We ran PET-MAD-S 1.6+D3(BJ) (machine-learned potential) on Ba2SF2 [P-3m1] and found that its VRH shear modulus G is 27.74 GPa, its Young's modulus (Voigt–Reuss–Hill average) is 71.06 GPa, its single-crystal elastic constant C11 is 88.34 GPa, its single-crystal elastic constant C12 is 34.54 GPa, its single-crystal elastic constant C13 is 36.45 GPa and its single-crystal elastic constant C33 is 95.37 GPa.
We ran PET-OMat-S (machine-learned potential) on CoNi2Pd [R3m, #160] and found that its VRH shear modulus G is 80.25 GPa, its Young's modulus (Voigt–Reuss–Hill average) is 210.8 GPa, its single-crystal elastic constant C11 is 312.3 GPa, its single-crystal elastic constant C12 is 142.0 GPa, its single-crystal elastic constant C13 is 113.0 GPa and its single-crystal elastic constant C33 is 334.1 GPa.
When La2YNi9 [R-3m] is calculated with PET-OMat-S (machine-learned potential), the VRH shear modulus G is 44.06 GPa, the Young's modulus (Voigt–Reuss–Hill average) is 117.5 GPa, the single-crystal elastic constant C11 is 182.9 GPa, the single-crystal elastic constant C12 is 103.0 GPa, the single-crystal elastic constant C13 is 76.42 GPa and the single-crystal elastic constant C33 is 183.7 GPa.
We ran PET-OMat-S (machine-learned potential) on AsCa2H [P4/nmm, #129] and found that its VRH shear modulus G is 33.64 GPa, its Young's modulus (Voigt–Reuss–Hill average) is 81.49 GPa, its single-crystal elastic constant C11 is 79.39 GPa, its single-crystal elastic constant C12 is 34.03 GPa, its single-crystal elastic constant C13 is 17.32 GPa and its single-crystal elastic constant C33 is 131.2 GPa.
When As5In6P [C222, #21] is calculated with SOGGA11, the VRH shear modulus G is 18.76 GPa, the Young's modulus (Voigt–Reuss–Hill average) is 50.66 GPa, the ν_H is 0.350, the calculated Vickers hardness (empirical relation) is 2.832 GPa, the polycrystalline longitudinal sound velocity is 3.915 km/s and the isotropic aggregate V_S is 1.879 km/s.
When Ba2InZn [P4/mmm, #123] is calculated with PET-OMat-S (machine-learned potential), the VRH shear modulus G is 10.13 GPa, the Young's modulus (Voigt–Reuss–Hill average) is 26.48 GPa, the single-crystal elastic constant C11 is 41.50 GPa, the single-crystal elastic constant C12 is 8.13 GPa, the single-crystal elastic constant C13 is 18.41 GPa and the single-crystal elastic constant C33 is 33.46 GPa.
We ran DFT (PBEsol) on Bi2MgSn [I-42d, #122] and found that its VRH shear modulus G is 10.87 GPa, its Young's modulus (Voigt–Reuss–Hill average) is 29.41 GPa, its single-crystal elastic constant C11 is 41.96 GPa, its single-crystal elastic constant C12 is 28.89 GPa, its single-crystal elastic constant C13 is 28.52 GPa and its single-crystal elastic constant C33 is 43.60 GPa.
When Y2S2Se [Immm] is calculated with PET-OMat-S+D3(BJ) (machine-learned potential), the VRH shear modulus G is 24.33 GPa, the Young's modulus (Voigt–Reuss–Hill average) is 63.46 GPa, the ν_H is 0.304, the polycrystalline longitudinal sound velocity is 4.653 km/s, the isotropic aggregate V_S is 2.469 km/s and the Θ_D (elastic) is 274.9 K.
When Cu4O5Sn [I4/m, #87] is calculated with MACE-MPA-0 (machine-learned potential), the VRH shear modulus G is 27.16 GPa, the Young's modulus (Voigt–Reuss–Hill average) is 75.20 GPa, the ν_H is 0.385, the polycrystalline longitudinal sound velocity is 4.638 km/s, the isotropic aggregate V_S is 2.010 km/s and the Θ_D (elastic) is 302.2 K.
We ran PET-MAD-S 1.6 (machine-learned potential) on HKSe [P21/m, #11] (at the lattice parameters of RbHSe) and found that its VRH shear modulus G is 5.40 GPa, its Young's modulus (Voigt–Reuss–Hill average) is 13.02 GPa, its ν_H is 0.206, its polycrystalline longitudinal sound velocity is 2.538 km/s, its isotropic aggregate V_S is 1.544 km/s and its Θ_D (elastic) is 165.1 K.
We ran rVV10 on SnZnTe2 [P3m1] and found that its VRH shear modulus G is 11.02 GPa, its Young's modulus (Voigt–Reuss–Hill average) is 28.80 GPa, its single-crystal elastic constant C11 is 54.92 GPa, its single-crystal elastic constant C12 is 23.59 GPa, its single-crystal elastic constant C13 is 12.75 GPa and its single-crystal elastic constant C33 is 29.96 GPa.
When O8Sb2SrZn2 [P-3, #147] is calculated with MACE-MPA-0 (machine-learned potential), the VRH shear modulus G is 17.58 GPa, the Young's modulus (Voigt–Reuss–Hill average) is 48.47 GPa, the single-crystal elastic constant C11 is 105.5 GPa, the single-crystal elastic constant C12 is 59.84 GPa, the single-crystal elastic constant C13 is 44.80 GPa and the single-crystal elastic constant C33 is 93.20 GPa.
When KRb3Mg4Bi4 [I4mm] is calculated with PET-MAD-S 1.6 (machine-learned potential), the VRH shear modulus G is 13.60 GPa, the Young's modulus (Voigt–Reuss–Hill average) is 33.37 GPa, the maximum phonon frequency at Γ (simulation cell) is 255.2 cm^-1, the energy relative to the composition-weighted average of RbMgBi and KMgBi in their P4/nmm forms is 1.440 meV/atom, the ν_H is 0.227 and the polycrystalline longitudinal sound velocity is 2.823 km/s.
We ran PET-OMat-S (machine-learned potential) on N2NbTi3 [Imm2, #44] and found that its VRH shear modulus G is 78.77 GPa, its Young's modulus (Voigt–Reuss–Hill average) is 205.9 GPa, its ν_H is 0.307, its polycrystalline longitudinal sound velocity is 7.113 km/s, its isotropic aggregate V_S is 3.755 km/s and its Θ_D (elastic) is 530.1 K.
We ran PET-OMat-S (machine-learned potential) on CrN4WZn2 [P3m1, #156] (superlattice period 1 + 1) and found that its VRH shear modulus G is 104.1 GPa, its Young's modulus (Voigt–Reuss–Hill average) is 267.8 GPa, its maximum phonon frequency at Γ (simulation cell) is 840.7 cm^-1, its ν_H is 0.286, its polycrystalline longitudinal sound velocity is 6.336 km/s and its isotropic aggregate V_S is 3.471 km/s.
We ran SevenNet-0 (machine-learned potential) on Pd3Sc4 [R-3m, #166] and found that its VRH shear modulus G is 14.98 GPa, its Young's modulus (Voigt–Reuss–Hill average) is 42.57 GPa, its single-crystal elastic constant C11 is 107.3 GPa, its single-crystal elastic constant C12 is 82.29 GPa, its single-crystal elastic constant C13 is 80.15 GPa and its single-crystal elastic constant C33 is 107.0 GPa.
When GeIr [Pnma, #62] is calculated with MACE-MPA-0 (machine-learned potential), the VRH shear modulus G is 66.38 GPa, the Young's modulus (Voigt–Reuss–Hill average) is 175.9 GPa, the ν_H is 0.325, the polycrystalline longitudinal sound velocity is 4.307 km/s, the isotropic aggregate V_S is 2.193 km/s and the Θ_D (elastic) is 290.8 K. In the lab, it shows a Debye temperature of 160 K (polycrystal, calorimetric, T^3 term of normal-state low-temperature heat capacity).
We ran Stillinger-Weber (force field) on CdHgTe4Zn2 [Cm, #8] and found that its VRH shear modulus G is 18.70 GPa, its Young's modulus (Voigt–Reuss–Hill average) is 49.68 GPa, its ν_H is 0.328, its polycrystalline longitudinal sound velocity is 3.382 km/s, its isotropic aggregate V_S is 1.709 km/s and its Θ_D (elastic) is 181.7 K.
When LiOPSr2 [P4/mmm, #123] is calculated with DFT (PBEsol), the VRH shear modulus G is 45.53 GPa, the Young's modulus (Voigt–Reuss–Hill average) is 109.2 GPa, the single-crystal elastic constant C11 is 141.6 GPa, the single-crystal elastic constant C12 is 29.75 GPa, the single-crystal elastic constant C13 is 26.78 GPa and the single-crystal elastic constant C33 is 101.2 GPa.
We ran PET-OMat-S (machine-learned potential) on PdRuSc2 [P4/mmm, #123] and found that its VRH shear modulus G is 53.20 GPa, its Young's modulus (Voigt–Reuss–Hill average) is 139.1 GPa, its single-crystal elastic constant C11 is 213.4 GPa, its single-crystal elastic constant C12 is 73.82 GPa, its single-crystal elastic constant C13 is 80.97 GPa and its single-crystal elastic constant C33 is 185.3 GPa.
When Fe3Ta2Zr [P4/mmm, #123] is calculated with EAM (force field), the VRH shear modulus G is 51.21 GPa, the Young's modulus (Voigt–Reuss–Hill average) is 138.2 GPa, the single-crystal elastic constant C11 is 195.4 GPa, the single-crystal elastic constant C12 is 145.3 GPa, the single-crystal elastic constant C13 is 137.4 GPa and the single-crystal elastic constant C33 is 160.7 GPa.
When Ta3W3Mo2 [Immm] is calculated with PET-OMat-S (machine-learned potential), the VRH shear modulus G is 87.51 GPa, the Young's modulus (Voigt–Reuss–Hill average) is 234.4 GPa, the ν_H is 0.340, the polycrystalline longitudinal sound velocity is 4.754 km/s, the isotropic aggregate V_S is 2.344 km/s and the Θ_D (elastic) is 306.1 K.
We ran PET-MAD-S 1.6 (machine-learned potential) on Ti2TaAl3 [Cmmm] and found that its VRH shear modulus G is 60.12 GPa, its Young's modulus (Voigt–Reuss–Hill average) is 154.7 GPa, its ν_H is 0.286, its polycrystalline longitudinal sound velocity is 5.737 km/s, its isotropic aggregate V_S is 3.139 km/s and its Θ_D (elastic) is 411.6 K.
When AgAs2AuCa2 [P-6m2, #187] is calculated with MACE-MPA-0 (machine-learned potential), the VRH shear modulus G is 26.83 GPa, the Young's modulus (Voigt–Reuss–Hill average) is 69.33 GPa, the single-crystal elastic constant C11 is 123.0 GPa, the single-crystal elastic constant C12 is 61.45 GPa, the single-crystal elastic constant C13 is 32.22 GPa and the single-crystal elastic constant C33 is 56.45 GPa.
We ran PET-OMat-S (machine-learned potential) on Hf2V2CN3 [Cmmm] and found that its VRH shear modulus G is 150.3 GPa, its Young's modulus (Voigt–Reuss–Hill average) is 373.6 GPa, its ν_H is 0.243, its polycrystalline longitudinal sound velocity is 6.653 km/s, its isotropic aggregate V_S is 3.877 km/s and its Θ_D (elastic) is 582.0 K.
When AlCo2NiPt2 [C2/m, #12] is calculated with EAM (force field), the VRH shear modulus G is 53.25 GPa, the Young's modulus (Voigt–Reuss–Hill average) is 145.6 GPa, the ν_H is 0.367, the polycrystalline longitudinal sound velocity is 4.468 km/s, the isotropic aggregate V_S is 2.046 km/s and the Θ_D (elastic) is 292.6 K.
When BaO5RhSr2 [Immm, #71] is calculated with DFT (PBEsol) (remark: doubtful), the VRH shear modulus G is 57.65 GPa, the Young's modulus (Voigt–Reuss–Hill average) is 149.1 GPa, the ν_H is 0.293, the polycrystalline longitudinal sound velocity is 5.626 km/s, the isotropic aggregate V_S is 3.044 km/s and the Θ_D (elastic) is 412.9 K.
We ran vdW-DF-cx on SnBi4Se7 [P-3m1] and found that its VRH shear modulus G is 28.46 GPa, its Young's modulus (Voigt–Reuss–Hill average) is 71.62 GPa, its single-crystal elastic constant C11 is 94.63 GPa, its single-crystal elastic constant C12 is 26.41 GPa and its single-crystal elastic constant C13 is 35.61 GPa.
We ran PET-OMat-S (machine-learned potential) on Al7Fe2NiRu4 [C2/m, #12] and found that its VRH shear modulus G is 95.18 GPa, its Young's modulus (Voigt–Reuss–Hill average) is 242.6 GPa, its ν_H is 0.274, its polycrystalline longitudinal sound velocity is 6.622 km/s, its isotropic aggregate V_S is 3.693 km/s and its Θ_D (elastic) is 520.9 K.
When NiO5Ti2 [Cmcm, #63] is calculated with rigid-ion Morse (force field) (remark: doubtful: it relaxed to a cell whose proportions differ from the given one's by over 8%), the VRH shear modulus G is 78.53 GPa, the Young's modulus (Voigt–Reuss–Hill average) is 203.7 GPa, the ν_H is 0.297, the polycrystalline longitudinal sound velocity is 8.035 km/s, the isotropic aggregate V_S is 4.317 km/s and the Θ_D (elastic) is 634.9 K.
We ran HSE06 hybrid DFT on Mg3O4Zn [Cmmm, #65] (at the lattice parameters of Mg3MnO4) and found that its VRH shear modulus G is 100.9 GPa, its Young's modulus (Voigt–Reuss–Hill average) is 247.3 GPa, its ν_H is 0.225, its polycrystalline longitudinal sound velocity is 8.112 km/s, its isotropic aggregate V_S is 4.830 km/s and its Θ_D (elastic) is 746.2 K.
We ran AM05 on Cl4Rb2Zn [I4/mmm, #139] and found that its VRH shear modulus G is 9.66 GPa, its Young's modulus (Voigt–Reuss–Hill average) is 24.99 GPa, its single-crystal elastic constant C11 is 39.67 GPa, its single-crystal elastic constant C12 is 7.65 GPa and its single-crystal elastic constant C13 is 12.36 GPa.